DFT results

Crystal & Symmetry & System & expt. & Functional & Remark & Result \\
\hline
LiMn(CO3)(SO4) & P21 & - & - & HSE06 & - & calculated minimum vertical gap between the valence and conduction bands 3.43 eV \\
Cs$_6$Fe$_3$Br$_{14}$ & P1, No. 1 & - & - & r²SCAN+U+rVV10 & - & saturation magnetic polarisation J$_s$ 0.052 T \\
PdNbI6 & C2/m & - & - & r²SCAN+rVV10 shifted to the HSE06 gap & - & n$_∞$ 2.70; electronic contribution to the dielectric constant 7.32; real part of the complex refractive index at 589 nm 3.28; long-wavelength birefringence 0.133; birefringence (λ = 589 nm) 0.647; direct-transition absorption onset at α = 1 × 10⁴ cm⁻¹ 1.47 eV \\
MgZn$_2$S$_3$ & Imm2, No. 44 & S on the Zn site, in the growth regime where the defect forms most readily & - & r²SCAN with HSE06 band edges & - & defect formation enthalpy with the Fermi energy at midgap 2.35 eV \\
CrRh7 & Fm-3m & - & - & r2SCAN & - & calculated bandgap 0.0 eV \\
CoGaTeO6 & P42nm & - & - & r²SCAN+U & - & K$_0$ 228 GPa \\
rock-salt MgS & - & - & - & r²SCAN+rVV10 & - & phonon thermal conductivity κ$_{ph}$ in the direction where it is highest, from the Boltzmann equation with r2SCAN at 300 K 19.05 W/m·K; gain in phonon thermal conductivity at 300 K on removing isotope scattering (r2SCAN with a dispersion correction) 5.9 % \\
ordered SnSb$_{0.5}$As$_{1.5}$ & Immm, No. 71 & (011) facet & - & LDA & - & work function φ 4.8 eV \\
Zr$_2$Pd$_3$Au & P4mm, No. 99 & - & - & r2SCAN & - & first-neighbor distance r(Pd–Pd) 2.81 Å; NN Zr–Pd separation 2.81 Å; NN Pd–Au separation 2.84 Å \\
BaCaFe$_4$O$_7$ & Cc, No. 9 & - & - & r²SCAN+U & - & logarithmic derivative of the magnetic moment with respect to volume 0.10; bulk modulus of elasticity 104 GPa \\
CaBi$_2$ZrO$_6$ & R3, No. 146 & - & - & r2SCAN & signs depend on the cell's orientation & electronic term of the EO tensor element r$_{33}$ -1.06 pm/V; electronic term of the EO tensor element r$_{13}$ -0.99 pm/V; electronic term of the EO tensor element r$_{51}$ -1.05 pm/V; electronic term of the EO tensor element r$_{22}$ -0.26 pm/V; electronic term of the EO tensor element r$_{41}$ 0.00 pm/V; electronic term of the EO tensor element r$_{11}$ -0.40 pm/V \\
BaCaMgSbP & Cmc2$_1$, No. 36 & - & - & r²SCAN+rVV10 & - & NN Mg–P separation 2.61 Å; NN Ca–P separation 2.85 Å; NN Mg–Sb separation 2.90 Å; NN Ba–P separation 3.17 Å \\
Ba$_4$Sr$_2$Pd & C2/m, No. 12 & - & - & r2SCAN & - & E$_{coh}$ 2.47 eV atom⁻¹; calculated density 3.54 g/cm^3 \\
CoTaNbO6 & P42nm, No. 102 & - & - & r²SCAN+U & - & absolute value of the spin moment μ$_S$ at the Co site (SOC included) 2.62 μB \\
Na$_4$NiPd$_3$O$_8$ & C2/m, No. 12 & - & - & r²SCAN+U & - & electron mass 25° off the [101] direction 0.41 mₑ; electron mass 13° off the [10−1] direction 0.94 mₑ; electron effective mass along b 1.1 mₑ \\
Ti2AuBe2 & P4/mbm & (100) surface & - & r2SCAN & - & work function φ 3.7 eV \\
Hg$_3$ZrSe$_2$Cl$_6$ & P2$_1$/c, No. 14 & neutral Hg vacancy (site 2 of 2), 24-atom supercell & - & HSE06+D3 & - & average outward breathing displacement of the defect's nearest neighbours 0.303 Å; displacement d$_{max}$ of the most displaced host atom 0.479 Å \\
Y$_2$Al$_3$Si$_4$ & Cmce, No. 64 & - & - & r2SCAN & - & V/N 18 Å3/atom \\
BaGa$_2$Se$_4$ & Cccm, No. 66 & Ga on the Se site, Wyckoff position 8k (0.25, 0.25, 0.16), at the defect's most favourable chemical potential limit & - & r²SCAN+rVV10 with HSE06 band edges & further charges may be stable & defect formation enthalpy with the Fermi energy at midgap 2.05 eV \\
MgSnAsP & Cc, No. 9 & - & - & r²SCAN+rVV10 and r²SCAN & - & elastic constant C$_{44}$ 37.9 GPa; elastic constant C$_{55}$ 37.9 GPa; elastic constant C$_{66}$ 17.9 GPa; elastic constant C$_{15}$ -0.4 GPa; elastic constant C$_{25}$ 0.2 GPa; elastic constant C$_{35}$ -0.6 GPa \\
Ca$_2$Au$_6$In$_3$ & Cmmm, No. 65 & - & - & r2SCAN & - & unscreened Drude plasma frequency ħω_p 5.71 eV; lowest unscreened intraband plasma energy over electric-field directions 5.43 eV; lowest plasmon energy ħω_pl 10.74 eV; LSPR quality factor −ε′/ε″ (λ = 633 nm) 1.3; solar absorptance of an opaque sample 24 %; luminous transmittance of a 10 nm thick film 29 % \\
DyCu(TeO3)2Cl & P2_1/c & - & - & r2SCAN & - & total moment (4f moments not included) 0.00 μB per formula unit \\
Sn3(BF4)F5 & P21/c & - & - & r²SCAN+rVV10 & without LO-TO splitting & highest-frequency Γ mode without LO–TO splitting 1134 cm⁻¹ \\
Sc$_2$ZrOs$_2$Cd & P-3m1, No. 164 & - & - & r2SCAN & - & V/N 18 Å3/atom \\
SnSiF6 & Fm-3m & - & - & r²SCAN shifted to the HSE06 gap & - & direct-transition absorption onset at α = 10 × 10⁴ cm⁻¹ 6.44 eV; 589 nm absorption coefficient due to k-conserving transitions 0.00 per μm; ideal solar conversion efficiency of a 0.5 micron thick PV cell without phonon-assisted absorption 0.0 % \\
Ga$_2$O$_3$ & Ia-3, No. 206 & temperature: 300, bands: hse06, carriers: electrons, doping: 19 & Ga2O3 (C2/m): electron mobility = 180 cm²/(V s) (295 K) & AMSET (r²SCAN's bands fitted to HSE06's, with spin-orbit coupling) & - & n-type carrier mobility at 300 K computed with AMSET 354 cm2/V·s; AMSET electron mobility along the second-best axis at 300 K 354 cm2/V·s; ratio of POP to total scattering rate for electrons in the pristine crystal at T = 300 K 95 %; Fröhlich scattering rate for electrons in the pristine material at 300 K 17.3 per ps; electron drift mobility μ computed using AMSET at a carrier density of 10¹⁹ cm⁻³ and 300 K 197 cm2/V·s; σ (AMSET, n$_e$ = 10¹⁹ cm⁻³, T = 300 K) 316 S/cm \\
AgAlSnS4 & Imma & holes & - & HSE06 + spin-orbit coupling & - & thermoelectric power at 300 K and a carrier density of 1e+18 cm⁻³ 677 μV/K; thermoelectric power at 300 K and a carrier density of 1e+19 cm⁻³ 479 μV/K; thermoelectric power at 300 K and a carrier density of 1e+20 cm⁻³ 284 μV/K; thermoelectric power at 300 K and a carrier density of 1e+21 cm⁻³ 105 μV/K \\
Ca$_2$VNi$_2$ & C2/m, No. 12 & - & - & PBEsol & - & magnetization M 0.0 μB per atom \\
C$_{12}$H$_8$Cl$_3$NO$_2$S & P-1, No. 2 & - & - & r²SCAN+rVV10 & - & ratio of bulk to shear moduli (K/G) 2.63; longitudinal acoustic velocity 3.11 km s⁻¹; transverse speed of sound 1.56 km s⁻¹; average sound velocity 1.75 km s⁻¹; Debye temp. 227 K; glass limit of κ$_{lat}$ 0.66 W/m·K \\
HfTiAsSb & P6$_3$mc, No. 186 & - & - & PET-MAD-S 1.6 (machine-learned potential) & without LO-TO splitting & highest-frequency Γ mode without LO–TO splitting 238 cm⁻¹ \\
Ga4AlN5 & Imm2 & B substituting for Ga (site 2 of 2), 12.5% B & - & HSE06 & - & length of lattice vector a 3.103 Å; b lattice parameter 15.52 Å; c-axis lattice parameter 4.366 Å; ⟨d⟩ from the doped site to its 4 NNs 1.646 Å; change in average atomic volume -5.897 % \\
BeSeO$_3$·H$_2$O & P2$_1$2$_1$2$_1$, No. 19 & native Be interstitial, in the growth regime where the defect forms most readily & - & r²SCAN with HSE06 band edges & - & formation energy (charge 0, Fermi level at VBM) 3.89 eV; formation energy (charge -1, Fermi level at VBM) 8.10 eV \\